| crystal | symmetry | system | theory | result | measured |
|---|---|---|---|---|---|
| Mn2 O12 S3 | P212121 | - | a learned potential, quasi-harmonic to first order, at constant pressure, on a structure that the potential relaxed and DFT didn't | heat capacity at constant pressure at 300 K by a learned potential 269 J/(mol K) | - |
| AlB2-type TiB2 | P6/mmm | - | PET-OMAD-S (machine-learned potential) | mean coefficient of linear thermal expansion at T = 300 K 5.653 10⁻⁶/K; Grüneisen γ(300 K) 1.393; C_p at 300 K 44.40 J/(mol K); absolute entropy at 298.15 K 27.669 J/(mol K) | linear thermal expansion coefficient = 8.1 10⁻⁶/K (298 to 1573 K), heat capacity = 10.58 cal/(mol K) (298 K), standard entropy = 28.5 J/(mol K) (298.15 K) |
| zirconium copper phosphide Zr2Cu6P5 | R-3m | - | PBEsol, harmonic, at constant volume | harmonic C_v(298 K) from PBEsol 292 J/(mol K) | - |
| La1 O1 Sb1 Zn1 | P4/nmm | temperature: 300 | PET-MAD, anharmonic (SCPH), at 300 K, on a structure that the potential relaxed and DFT didn't | V(300 K) from SCPH with an ML potential 21.68 Å³ per atom; S_vib (300 K, SCPH, MLIP) 143.6 J/(mol K) | - |
| Ba2AuCdPb6 | Cm | element: Ba | a learned potential, harmonic, at constant volume, on a structure that the potential relaxed and DFT didn't | harmonic heat capacity at 298 K by a learned potential 247 J/(mol K) | - |
| YAgS2 | R-3m | - | r2SCAN, harmonic | r2SCAN first phonon gap ω_top/ω_bottom (no gap = 1) 1.06; phonon zero-point energy computed with the r2SCAN functional 28.4 meV/atom; vibrational entropy S_vib at 298 K (r2SCAN) 158.0 J/(mol K) | - |
| hexagonal HfB2 | - | - | GGA-PBEsol | lowest optical-branch frequency at the BZ center (negative for an imaginary mode) 450.2 1/cm; mean coefficient of linear thermal expansion at T = 300 K 4.686 10⁻⁶/K; α_⊥c(300 K) 3.953 10⁻⁶/K; linear expansion coefficient α_∥c at 300 K 6.153 10⁻⁶/K; Grüneisen γ(300 K) 1.358; C_p at 300 K 48.39 J/(mol K) | linear thermal expansion coefficient = 6.3 10⁻⁶/K (300 to 1300 K), linear thermal expansion coefficient = 6.39 10⁻⁶/K (polycrystal, in the basal plane, 298 to 1023 K, high-temperature X-ray diffraction), linear thermal expansion coefficient = 6 10⁻⁶/K (along c, 300 K, high-temperature X-ray powder diffraction), heat capacity = 49.45 J/(mol K) (298 K) |
| TiW2NiB3 | Cmcm | - | PBEsol, harmonic, at constant volume | harmonic C_v(298 K) from PBEsol 130.9 J/(mol K) | - |
| γ-MoC | P-6m2 | - | GGA-PBEsol | lowest optical-branch frequency at the BZ center (negative for an imaginary mode) 546.3 1/cm; mean coefficient of linear thermal expansion at T = 300 K 3.746 10⁻⁶/K; α_⊥c(300 K) 3.905 10⁻⁶/K; linear expansion coefficient α_∥c at 300 K 3.428 10⁻⁶/K; Grüneisen γ(300 K) 1.472; C_p at 300 K 34.82 J/(mol K) | MoC (hexagonal): linear thermal expansion coefficient = 5.76 10⁻⁶/K; MoC (phase not stated): linear thermal expansion coefficient = 5.67 10⁻⁶/K (298 to 1273 K), heat capacity = 30.88 J/(mol K) (298.15 K) |
| Cl1 H1 K2 | P4/mmm | - | PET-OMAD-S (machine-learned potential) | mean coefficient of linear thermal expansion at T = 300 K 18.56 10⁻⁶/K; Grüneisen γ(300 K) 0.680; C_p at 300 K 91.04 J/(mol K); absolute entropy at 298.15 K 144.00 J/(mol K) | - |
| barium holmium iron oxide BaHoFe2O5 | P4/mmm | - | PBEsol, harmonic | edge ratio ν_high/ν_low of the lowest-frequency vibrational band gap calculated with PBEsol (1 if no gap opens) 1; phonon zero-point energy (ZPE) with the PBEsol functional 49.8 meV/atom; vibrational contribution to the entropy at T = 298 K from DFT-PBEsol 227.7 J/(mol K) | - |
| manganese vanadium oxide MnV2O7 | C2 | - | PET-OMat, harmonic, on a structure that the potential relaxed and DFT didn't | upper edge divided by lower edge of the lowest-frequency gap in the phonon spectrum computed with a machine-learning force field (1 without a gap) 1.06; vibrational zero-point energy calculated with a machine learning force field 73.6 meV/atom; vibrational entropy at 298 K by a learned potential 186 J/(mol K) | - |
| scheelite-type CaSeO4 | - | - | GGA-PBEsol | lowest optical-branch frequency at the BZ center (negative for an imaginary mode) 141.6 1/cm; mean coefficient of linear thermal expansion at T = 300 K 14.19 10⁻⁶/K; Grüneisen γ(300 K) 1.436; C_p at 300 K 113.58 J/(mol K); absolute entropy at 298.15 K 114.84 J/(mol K) | - |
| full-Heusler ZrNi2In | - | - | GGA-PBEsol | lowest optical-branch frequency at the BZ center (negative for an imaginary mode) 106.6 1/cm; mean coefficient of linear thermal expansion at T = 300 K 11.83 10⁻⁶/K; Grüneisen γ(300 K) 2.080; C_p at 300 K 99.76 J/(mol K); absolute entropy at 298.15 K 146.64 J/(mol K) | - |
| barium indium phosphide Ba3In2P4 | Pnnm | - | a learned potential, harmonic, at constant volume, on a structure that the potential relaxed and DFT didn't | harmonic heat capacity at 298 K by a learned potential 211.5 J/(mol K) | - |
| intermetallic MgLi2In | Fm-3m | - | GGA-PBEsol | lowest optical-branch frequency at the BZ center (negative for an imaginary mode) 146.8 1/cm; mean coefficient of linear thermal expansion at T = 300 K 31.18 10⁻⁶/K; Grüneisen γ(300 K) 1.516; C_p at 300 K 93.72 J/(mol K); absolute entropy at 298.15 K 119.40 J/(mol K) | - |
| ullmannite-type PdSbS | - | - | PET-OMAD-S (machine-learned potential) | lowest optical-branch frequency at the BZ center (negative for an imaginary mode) 67.19 1/cm; mean coefficient of linear thermal expansion at T = 300 K 9.877 10⁻⁶/K; Grüneisen γ(300 K) 1.453; C_p at 300 K 71.25 J/(mol K); absolute entropy at 298.15 K 101.28 J/(mol K) | - |
| Rb2K2CdP2 | R-3m | element: K | r2SCAN+rVV10, harmonic, at constant volume | constant-volume heat capacity at 298 K (r2SCAN, harmonic approximation) 168.7 J/(mol K) | - |
| intermetallic SrAl4 | Fmmm | - | PET-OMAD-S (machine-learned potential) | mean coefficient of linear thermal expansion at T = 300 K 18.01 10⁻⁶/K; Grüneisen γ(300 K) 1.593; C_p at 300 K 117.35 J/(mol K); absolute entropy at 298.15 K 152.45 J/(mol K) | - |
| bismuth oxide Bi7O12 | R-3 | - | PET-MAD, harmonic (on a structure that the potential relaxed and DFT didn't) | upper edge divided by lower edge of the lowest-frequency gap in the phonon spectrum computed with a machine-learning force field (1 without a gap) 1.02; vibrational zero-point energy calculated with a machine learning force field 44.6 meV/atom; vibrational entropy at 298 K by a learned potential 559 J/(mol K); harmonic heat capacity at 298 K by a learned potential 412 J/(mol K) | - |
| lanthanum nickel phosphide LaNi5P3 | Cmcm | - | PBEsol, quasi-harmonic to first order, at constant pressure, with the electrons' part, if any | heat capacity at constant pressure at 300 K by PBEsol 208.8 J/(mol K) | - |
| lanthanum magnesium osmium hydride LaMgOsH6 | F-43m | element: H | PET-MAD, harmonic (on a structure that the potential relaxed and DFT didn't) | upper edge divided by lower edge of the lowest-frequency gap in the phonon spectrum computed with a machine-learning force field (1 without a gap) 1.08; vibrational zero-point energy calculated with a machine learning force field 140.3 meV/atom; vibrational entropy at 298 K by a learned potential 143.1 J/(mol K); harmonic heat capacity at 298 K by a learned potential 115.2 J/(mol K); centroid of the H partial VDOS from a machine-learned force field (MLFF) 1066 1/cm; single-axis rms vibrational amplitude of hydrogen at 298 K with a machine learning interatomic potential 0.175 Å | - |
| calcium nickel phosphide CaNi2P2 | I4/mmm | - | PET-OMAD-S (machine-learned potential) | lowest optical-branch frequency at the BZ center (negative for an imaginary mode) 127.0 1/cm; mean coefficient of linear thermal expansion at T = 300 K 13.08 10⁻⁶/K; Grüneisen γ(300 K) 1.814; C_p at 300 K 113.90 J/(mol K); absolute entropy at 298.15 K 130.70 J/(mol K) | - |
| NiAs-type ScTe | - | - | GGA-PBEsol | absolute entropy at 298.15 K 74.50 J/(mol K) | - |
| nitratine (NaNO3) | R-3c | - | GGA-PBEsol | mean coefficient of linear thermal expansion at T = 300 K 38.30 10⁻⁶/K; Grüneisen γ(300 K) 1.391; C_p at 300 K 87.10 J/(mol K); absolute entropy at 298.15 K 112.70 J/(mol K) | heat capacity = 93.1 J/(mol K) (298 K), standard entropy = 27.85 cal/(mol K) (soda niter, 298.15 K) |
| As4 B1 Ga3 | P-43m | - | GGA-PBEsol | mean coefficient of linear thermal expansion at T = 300 K 6.167 10⁻⁶/K; Grüneisen γ(300 K) 0.823; C_p at 300 K 178.48 J/(mol K); absolute entropy at 298.15 K 231.68 J/(mol K) | - |
| intermetallic ScAu2 | I4/mmm | - | PET-OMAD-S (machine-learned potential) | absolute entropy at 298.15 K 122.13 J/(mol K) | - |
| Sc2Ta4O2Se11 | P-1 | - | r2SCAN+rVV10, harmonic | largest vibrational wavenumber at the Brillouin-zone centre (r2SCAN, LO shift omitted) 851 1/cm; phonon ω_max (r2SCAN+vdW) 859 1/cm; average phonon frequency ⟨ω⟩ calculated with r2SCAN 181 1/cm; upper-to-lower edge frequency ratio of the lowest phonon band gap from dispersion-corrected r2SCAN (1 if no gap) 2.22; phonon zero-point energy computed with the r2SCAN functional 33.6 meV/atom; vibrational entropy S_vib at 298 K (r2SCAN) 663 J/(mol K) | - |
| Hf6Sn2B | P-62m | element: Sn | PBEsol, harmonic, at constant volume | harmonic C_v(298 K) from PBEsol 210.6 J/(mol K) | - |
| ScAg2In | Fm-3m | - | PET-OMAD-S (machine-learned potential) | lowest optical-branch frequency at the BZ center (negative for an imaginary mode) 98.50 1/cm; mean coefficient of linear thermal expansion at T = 300 K 17.57 10⁻⁶/K; Grüneisen γ(300 K) 2.245; C_p at 300 K 99.88 J/(mol K); absolute entropy at 298.15 K 167.16 J/(mol K) | - |
| GdTi3H8 | Pm-3m | element: H | a learned potential, harmonic, at constant volume, on a structure that the potential relaxed and DFT didn't | harmonic heat capacity at 298 K by a learned potential 114 J/(mol K) | - |
| NaVMoO6 | P3 | - | r2SCAN, harmonic | r2SCAN first phonon gap ω_top/ω_bottom (no gap = 1) 1.02; phonon zero-point energy computed with the r2SCAN functional 73.2 meV/atom; vibrational entropy S_vib at 298 K (r2SCAN) 172.8 J/(mol K) | - |